{"compound": "TlNiSbCl6", "space_group": "P312", "method": "r²SCAN+U+rVV10", "atomic volume [Å^3/atom]": 28.7}
{"compound": "TiMo2Pt", "space_group": "F-43m", "method": "MACE-MPA-0 (machine-learned potential)", "atomic volume [Å^3/atom]": 15.6}
{"compound": "CaLaAgTe3", "space_group": "P21/m", "method": "r²SCAN+rVV10", "atomic volume [Å^3/atom]": 32.1}
{"compound": "Mg3NF3", "space_group": "Pm-3m", "measured": "volume 10.71 Å³/atom (diffraction)", "method": "r²SCAN", "atomic volume [Å^3/atom]": 10.6}
{"compound": "Mg3Bi", "space_group": "I4/mmm", "method": "r²SCAN", "atomic volume [Å^3/atom]": 24.1}
{"compound": "SrAu2GaSn", "space_group": "P4/nmm", "method": "r²SCAN", "atomic volume [Å^3/atom]": 23.2}
{"compound": "Cs2AgHg2Br8", "space_group": "C2/m", "method": "r²SCAN+rVV10", "atomic volume [Å^3/atom]": 33.6}
{"compound": "cadmoselite (CdSe)", "system": "-1.5% (0001) biaxial strain", "measured": "unstrained CdSe (P63mc): volume 28.05 Å³/atom (diffraction)", "method": "GGA-PBEsol", "atomic volume [Å^3/atom]": 27.6}
{"compound": "Y3In2Al", "space_group": "P4/mmm", "method": "r²SCAN", "atomic volume [Å^3/atom]": 25.4}
{"compound": "CeAu4Si2", "space_group": "Cmmm", "method": "r²SCAN", "atomic volume [Å^3/atom]": 18.8}
{"compound": "La2PbTiO6", "space_group": "R-3", "method": "r²SCAN", "atomic volume [Å^3/atom]": 15.0}
{"compound": "CCl3F3Si", "space_group": "C2/m", "system": "+2.4% [100] uniaxial strain", "measured": "unstrained CCl3F3Si (C2/m): volume 21.24 Å³/atom (diffraction)", "method": "r²SCAN+D3(BJ)", "atomic volume [Å^3/atom]": 21.0}
{"compound": "Sn2Re2Se5Te3", "space_group": "P3m1", "system": "at 6 GPa", "method": "rev-vdW-DF2", "atomic volume [Å^3/atom]": 22.4}
{"compound": "Y6As2Sb3Bi", "space_group": "C2/m", "method": "GGA-PBEsol", "atomic volume [Å^3/atom]": 27.2}
{"compound": "AlAsSiS", "space_group": "P3m1", "method": "r²SCAN+D3(BJ)", "atomic volume [Å^3/atom]": 22.4}
{"compound": "Cu2GaAlSe4", "space_group": "Aem2", "method": "GGA-PBEsol", "atomic volume [Å^3/atom]": 21.6}
{"compound": "SrCaS2", "space_group": "R-3m", "method": "r²SCAN+rVV10", "atomic volume [Å^3/atom]": 25.0}
{"compound": "AgNi2Ga", "space_group": "P4/mmm", "method": "r²SCAN", "atomic volume [Å^3/atom]": 12.8}
{"compound": "FrBrCl", "space_group": "C2/m", "method": "GGA-PBEsol", "atomic volume [Å^3/atom]": 41.8}
{"compound": "RuCoCuGa", "space_group": "P4mm", "method": "GGA-PBEsol", "atomic volume [Å^3/atom]": 12.1}
{"compound": "Cu6Fe2SnS8", "space_group": "P-4m2", "system": "+3% (001) biaxial strain", "measured": "unstrained Cu6Fe2SnS8 (P-4m2): volume 18.22 Å³/atom (diffraction)", "method": "GGA-PBEsol", "remark": "not the ground state", "atomic volume [Å^3/atom]": 17.5}
{"compound": "Ba2LaHfO6", "space_group": "C2/m", "method": "HSEsol", "atomic volume [Å^3/atom]": 16.2}
{"compound": "TaRhNi4", "space_group": "F-43m", "system": "-1.5% (001) biaxial strain", "method": "SevenNet-0 (machine-learned potential)", "atomic volume [Å^3/atom]": 12.1}
{"compound": "Ti2SnO6", "space_group": "C2/c", "method": "r²SCAN", "atomic volume [Å^3/atom]": 11.1}
{"compound": "La3Au2", "space_group": "P4/mbm", "method": "PET-OMAD-S (machine-learned potential)", "atomic volume [Å^3/atom]": 28.3}
{"compound": "LaAg2HgSi", "space_group": "I4mm", "method": "HSE", "atomic volume [Å^3/atom]": 22.2}
{"compound": "ScAlCO", "space_group": "P63mc", "system": "-1.6% [1-100] uniaxial strain", "measured": "unstrained ScAlCO (R-3m): volume 11.55 Å³/atom (293 K, diffraction)", "method": "PET-MAD-S 1.6 (machine-learned potential)", "atomic volume [Å^3/atom]": 11.5}
{"compound": "Zr2Co", "space_group": "I4/mcm", "measured": "volume 18.62 Å³/atom (diffraction)", "method": "r²SCAN", "atomic volume [Å^3/atom]": 18.6}
{"compound": "Cu8Au", "space_group": "I4/mmm", "method": "r²SCAN", "atomic volume [Å^3/atom]": 12.2}
{"compound": "La6Zn5Ga", "space_group": "Cmmm", "method": "r²SCAN", "atomic volume [Å^3/atom]": 26.5}
{"compound": "Nb2Ru4TiAl", "space_group": "P4/mmm", "system": "2 + 2 superlattice", "method": "GGA-PBEsol", "atomic volume [Å^3/atom]": 14.6}
{"compound": "NaBa4AuC2O10", "space_group": "I-42m", "system": "under 12 GPa", "method": "GGA-PBEsol", "atomic volume [Å^3/atom]": 13.1}